Formula, Space group, Case, Functional, Remark, Result, experiment
monoclinic CoNa2TeO6, No. 9, -, r²SCAN+U, -, 3d orbital population per Co atom (occupied states) 6.9; centre of gravity of the occupied Co 3d states with respect to the top of the valence band -3.13 eV; 5s orbital population per Te atom (occupied states) 0.7; centre of gravity of the occupied Te 5s states with respect to the top of the valence band -9.10 eV; 5p orbital population per Te atom (occupied states) 1.2; centre of gravity of the occupied Te 5p states with respect to the top of the valence band -5.07 eV, -
tetragonal Au7Cu3, No. 123, -, r2SCAN, -, G 23 GPa; Young's modulus 67 GPa, -
orthorhombic Sr2Si(001) with a rhombohedral KLaS2(10-11) overlayer, -, -, r²SCAN+rVV10 with HSE06 band edges, -, valence band discontinuity ΔE_v (positive if higher in KLaS2) -2.61 eV; conduction band discontinuity ΔE_c (positive if higher in KLaS2) 0.04 eV, -
Mn4PaSnS8, R3m, -, HSE06, -, calculated bandgap energy 0.00 eV, -
Ag2InBSe4, I-4, -, r2SCAN, -, electron density-of-states effective mass 0.12 m_e; DOS effective mass m_d* for holes 2.06 m_e; minimum interband spacing to the next-higher band over near-edge electron states 1.58 eV; effective electron mass m_n* in the direction of lowest mass 0.12 m_e; maximum directional electron effective mass 0.13 m_e; energy separation between the CBM and the opposite-spin conduction band edge 0.00 eV, -
tetragonal B2AsBi, No. 115, same cell size and shape as B2AsSb, HSE06, -, calculated bandgap energy 0.89 eV, -
triclinic In2MnF6, No. 2, -, r²SCAN+U, -, formation energy relative to the convex hull 4 meV atom⁻¹; D_calc 5.31 g cm⁻³, -
alpha-sodium molybdate, -, -, r²SCAN0, -, calculated minimum direct band gap 7.30 eV, "optical gap = 4.57 eV (absorption edge from [F(R)hv]^2 plot, UV-Vis diffuse reflectance)"
orthorhombic copper zinc silicon selenide, -, at a temperature of 300 K, r2SCAN, -, frequency at which the normalised accumulated lattice thermal conductivity reaches 50% 32 cm-1; frequency at which the normalised accumulated lattice thermal conductivity reaches 90% 61 cm-1, -
trigonal ZnHg2MgTe4, No. 156, same cell size and shape as CdHg2ZnTe4, PBEsol, doubtful: the gap is so narrow that the bands may be crossed or inverted, calculated bandgap energy 0.07 eV, -
monolayer ZrSeS stacked on monolayer MoS2, -, -, r²SCAN+rVV10 with HSE06 band edges, this method failed a lab check: barrier for holes, valence band discontinuity ΔE_v (positive if higher in MoS2) 0.007 eV, -
(30-1)-oriented monoclinic Cr2NiS4 surface, No. 12, "top layer 2 S, then NiCr2", r2SCAN, -, γ_surf 0.74 J m-2, -
(11-20)-oriented trigonal ScAcTeO6 surface, No. 149, film 8.0 angstroms in thickness, HSE06, -, avg. NN distance r_NN 1.943 angstrom; vertical distance between the film's topmost and bottommost nuclei 7.245 angstrom; smallest interatomic separation 1.835 angstrom, -
triclinic C9H10CeNO12, No. 2, -, r²SCAN+rVV10, -, electron effective mass 6.80 m_e, -
orthorhombic InSc2IO8, No. 65, -, r2SCAN, -, 3d orbital population per Sc atom (occupied states) 1.1; centre of gravity of the occupied Sc 3d states with respect to the top of the valence band -2.61 eV; 5s orbital population per In atom (occupied states) 0.5; centre of gravity of the occupied In 5s states with respect to the top of the valence band -5.05 eV; 5p orbital population per In atom (occupied states) 0.7; centre of gravity of the occupied In 5p states with respect to the top of the valence band -3.37 eV, -
RbAg3Au2, P6/mmm, -, "phonons alone in r²SCAN, at 300 K", -, mean free path of conduction electrons at room temperature with the r2SCAN meta-GGA 20.2 nm, -
tetragonal CuCoLa2C, No. 123, -, r2SCAN, -, fractional change in magnetic moment per fractional change in volume 3.80; bulk modulus −V(∂P/∂V) 83.6 GPa, -
double perovskite tricalcium tungstate, -, -, HSE06, -, calculated bandgap energy 4.76 eV, "band gap = 3.6 eV (powder, diffuse reflectance)"
Sr2InTaO6, P21/c, -, r2SCAN, -, ΔH_f -2.98 eV/atom, -
AcThTe6, Amm2, -, r²SCAN+rVV10, -, 450 nm reflectance 31 %; 550 nm reflectance 36 %; 633 nm reflectance 49 %; 650 nm reflectance 52 %, -
tetragonal strontium peroxide (SrO2), No. 139, "ε = +2% along [100], all other strain components zero", LDA, -, calculated minimum vertical band gap 2.527 eV, -
rhombohedral UCmO4, No. 166, -, r²SCAN+U, -, maximum local spin magnetic moment μ_spin within a sphere 6.45 μB, -
monoclinic indium disilicate (In2Si2O7), No. 12, -, r2SCAN, -, "fixed-lattice el-ph contribution to dE_g/dT at room temperature -1.05 meV/K; band gap ZPR at fixed lattice parameters -643 meV; phonon-induced band gap shift at room temperature (fixed lattice, including zero-point motion) -824 meV", -
monoclinic Ta3Bi4O14, No. 15, -, r2SCAN, -, net magnetization 0.05 μ_B/atom, -